DFT results

Within r2SCAN+rVV10, the (101) surface of Y5AgTe4 in I4/m (ending in Te over Y and Te and, on the other side, ending in Y over Te, Y and Ag) is found to have a mean surface energy of 1.05 J/m² and a mean tensile surface stress averaged over directions of 0.5 N/m. orthorhombic HfZr₂O in #65 was studied in SOGGA (remark: doubtful: it includes the strain energy of another functional's geometry), where its formation energy equals -1.44 eV per atom. Within optB88-vdW, MgO in Pm-3m (at 8 GPa) is found to have a volume of 9.0 Å³ per atom. Experiment gives MgO (Fm-3m) at ambient pressure a volume of 9.34 Å³/atom (diffraction). Within r2SCAN meta-GGA, orthorhombic aluminum monoxycarbide (Al₂CO) in #33 (remark: signs depend on the cell's orientation) is found to have a second-harmonic coefficient (d33) of -3.04 pm/V, a second-harmonic coefficient (d31) of -0.95 pm/V and a second-harmonic coefficient (d32) of 0.22 pm/V. rhombohedral AuNbN₂ in #166 was studied in PET-OMAD-S (machine-learned potential) (remark: without LO-TO splitting), where its highest zone-center phonon frequency equals 718 cm⁻¹. Within r2SCAN with HSE06 band edges, AlN (0001̄) with a W overlayer (remark: this method failed its lab check) is found to have an electron barrier of 2.44 eV and a hole barrier of 3.17 eV. Within HSE06 hybrid DFT, orthorhombic Sr₂NiP in #38 is found to have a density of states within about 0.2 eV of the Fermi level of 0.631 states/eV per atom and a mean Fermi velocity of 2.973 10⁵ m/s. Within r2SCAN+U, MgV2O4 in P1 is found to have an elastic constant (C44) of 66.0 GPa, an elastic constant (C55) of 64.5 GPa, an elastic constant (C66) of 73.7 GPa, an elastic constant (C14) of 19.5 GPa, an elastic constant (C15) of 0.0 GPa and an elastic constant (C16) of -0.1 GPa. Within r2SCAN meta-GGA, orthorhombic LiCaP in #62 is found to have an electrons per atom (filled shells, P 3p) of 5.0 and a band centre from the valence band top (filled shells, P 3p) of -1.70 eV. Within r2SCAN with spin–orbit coupling, tetragonal FeRu₄Al₅ in #123 is found to have a magnetic anisotropy constant of -1.06 MJ/m³ and a magnetic anisotropy energy of -0.87 meV per magnetic atom. Within r2SCAN+rVV10 with HSE06 band edges, the O vacancy (V_O) in orthorhombic Te₂SO₇ in #31 (site 2a at 0 0.06 0.91) (remark: further charges may be stable; The perfect crystal gains by a distortion that a defect or a carrier set off in another calculation, so it is probably unstable at 0 K, and these numbers are for the undistorted form) is found to have a transition level above valence band (+2/0) of 1.73 eV and a transition level below conduction band (+2/0) of 2.73 eV. orthorhombic CsLa₂CuSe₄ in #63 was studied in r2SCAN meta-GGA, where its volume equals 30.5 Å³ per atom. In the lab, it shows a volume of 29.83 Å³/atom (diffraction). An Al antisite on the Ca site (Al_Ca) in orthorhombic dicalcium aluminate (Ca₂Al₂O₅) in #69 (in the growth that favours it most) was studied in r2SCAN with HSE06 band edges (remark: further charges may be stable), where its formation energy with Fermi level in mid gap equals 0.88 eV. LaScO3 in P3m1 was studied in GGA-PBEsol, where its density equals 5.681 g/cm³, its mean distance to the nearest neighbour equals 2.180 Å, its lattice constant a equals 3.680 Å, its lattice constant c equals 5.780 Å and its mean distance from the Sc site to its 4 nearest neighbours equals 2.098 Å. As measured, LaScO3 (perovskite, Pnma) has a density of 5.786 g/cm³ (from unit-cell volume). monoclinic Mg₂ScUN₄ in #10 was studied in r2SCAN meta-GGA, where its formation energy equals -1.52 eV per atom. Within r2SCAN+rVV10, orthorhombic Ba₂IrO₅ in #62 is found to have a largest atomic moment of 1.01 μB, a magnetisation of 0.00 T and a lead of parallel spins over the best other order of -66 meV per magnetic atom.